Calculated properties

r²SCAN gives Zn₂CuNi₉ in No. 123 a reflectivity (450 nm) of 59 %, a reflectivity (550 nm) of 65 %, a reflectivity (633 nm) of 66 % and a reflectivity (650 nm) of 67 %.

PET-OMAD-S (machine-learned potential) gives ScInS2 in P63/mmc (-4.5% biaxial strain in the (0001) plane) a softest optical mode frequency at q = 0 (negative if unstable) of 38.17 1/cm.

r²SCAN with HSE06 band edges gives Ge on Li's site in Li2SrGeS4 in I-42m (remark: further charges may be stable) a transition level (3+/+) above Ev of 0.44 eV, a transition level (3+/+) below Ec of 2.80 eV, a donor level (+/0) above Ev of 2.53 eV, a donor level (+/0) below Ec of 0.71 eV, an acceptor level (0/-) above Ev of 3.12 eV and an acceptor level (0/-) below Ec of 0.12 eV.

r²SCAN gives Mg₂SrN₂ in No. 164 (remark: without LO-TO splitting) a highest optical phonon frequency at Γ of 509 1/cm.

r²SCAN shifted to the HSE06 gap gives PbCl2-type strontium fluoride a direct absorption edge (α = 1 μm⁻¹) of 9.46 eV, a calculated absorption onset energy minus bandgap of 0.04 eV, a direct absorption edge (α = 10 μm⁻¹) of 10.12 eV, an absorption coefficient at 589 nm from direct transitions of 0.00 per μm and a photovoltaic efficiency limit of a 0.5 μm film from direct optical transitions of 0.0 %.

optB88-vdW predicts that Ba₂TeI₂ in No. 166 has a C13 of 10.54 GPa, a C33 of 17.77 GPa, a C44 of 7.23 GPa and a VRH Poisson's ratio of 0.292.

As measured, Ga2Se3 (Cc) has a band gap of 2.28 eV (optical absorption edge). r²SCAN0 gives beta-gallium(III) selenide (on the r2SCAN structure) a calculated minimum direct band gap of 3.03 eV.

vdW-DF2 gives ordered Cs₀.₂₅K₀.₂₅Rb₀.₅MgAs in No. 107 a hole effective mass mh* harmonically averaged over directions of 0.672 m_0.

r²SCAN predicts that Ba4LaIr3O12 in C2/m has a bulk-to-shear modulus ratio of 3.26, a longitudinal sound velocity vL of 4.47 km s⁻¹, a transverse wave speed cT of 2.09 km s⁻¹, an average speed of sound of 2.35 km s⁻¹, a Debye temperature of 282 K and a κ_min of 0.78 W/m-K.

PBEsol predicts that ReSrF₆ in No. 148 has a softest optical mode frequency at q = 0 (negative if unstable) of 21.36 1/cm.

r²SCAN predicts that CuKSe in No. 194 has a strongest IR peak position of 189 1/cm, an IR intensity of the most intense mode of 192 km/mol, a combined IR intensity of all vibrational modes of 308 km/mol and a highest polar LO phonon frequency of 211 1/cm.

HSE06 gives HgAu₂SiSSe₃ in No. 8 (on the lattice of Ag2HgSiSSe3) a softest optical mode frequency at q = 0 (negative if unstable) of 21.15 1/cm.

r²SCAN+rVV10 gives Sr₂PAt in No. 166 an energy offset between the first and second valence bands of 0.00 eV.

r²SCAN predicts that SrAu4Sb in F-43m (remark: metallic, and in good metals electrons carry most of the heat) has a PBEsol Wiedemann-Franz electronic thermal conductivity κel at 300 K of 9.1 W/m-K, a bulk-to-shear modulus ratio of 4.76, a longitudinal sound velocity vL of 3.09 km s⁻¹, a transverse wave speed cT of 1.25 km s⁻¹, an average speed of sound of 1.42 km s⁻¹, a Debye temperature of 151 K and a κ_min of 0.40 W/m-K.

r²SCAN+rVV10 gives WMo3Te2Se6 in P3m1 an electron effective mass mn* (density of states) of 2.1 m_0, a NC (300 K) of 7.5e+19 cm^-3, a splitting between the lowest and second-lowest conduction bands of 0.00 eV, a hole effective mass of 0.95 m_0, a mdh* of 2.4 m_0 and an effective valence band density of states (300 K) of 9.5e+19 cm^-3.

r²SCAN+rVV10 with HSE06 band edges gives Cl replacing S (ClS) in Al₄P₆S₁₈ in No. 5 (site 4c at 0.08 0.02 0.76) (remark: further charges may be stable) a FWHM at 300 K of the luminescence from hole capture by a centre of charge -1 of 0.43 eV.